Compound, Space group, Case, measured, Theory, Remark, Computed band-gap energy [eV]
AlGa4BN2As4, Cm, -, -, TM, -, 0.00
normal spinel Al2MgO4, -, -, -, an optimally tuned hybrid, -, 9.01
SrCdC2N4, R-3m, -, -, DFT-HSE06, -, 3.94
CuBS2, I-42d, +3% (110) biaxial strain, "unstrained CuBS2 (I-42d): band gap = 3.61 eV (powder, UV-Vis diffuse reflectance)", HSE03, -, 2.72
Ce2NiSe4, P21/m, -, -, DFT-HSE06, -, 0.00
PbFCl-type CaHCl, P4/nmm, -, -, r2SCAN+rVV10, -, 4.20
LiKTeCl6, P312, -, -, r2SCAN+rVV10, -, 3.25
CdRhHf4, P4/mmm, using the Hf4RhIn cell parameters, -, DFT-HSE06, -, 0.00
CuHo2SrO5, Pnma, -, -, r2SCAN+U, 4f levels left out, 2.24
ZnAgNaCl4, Imma, -, -, DFT-r2SCAN, -, 2.84
TiSi2N4, P63/mmc, -, -, DFT-HSE06, -, 2.72
chalcopyrite InAgS2, -, +1.5% (001) biaxial strain, "unstrained InAgS2 (tetragonal chalcopyrite, I-42d): band gap = 1.87 eV", DFT (LDA), -, 0.21
CdPbOCl2, P21/c, "(010) slab, thickness t = 6.0 Å", -, HSEsol, -, 4.62
Cs2ScBr5, P4/mmm, -, -, DFT-HSE06, -, 4.18
Cu2O5Se, C2/m, -, -, DFT-r2SCAN, -, 1.07
ZrLiSi, P-6m2, -, -, HISS, -, 0.00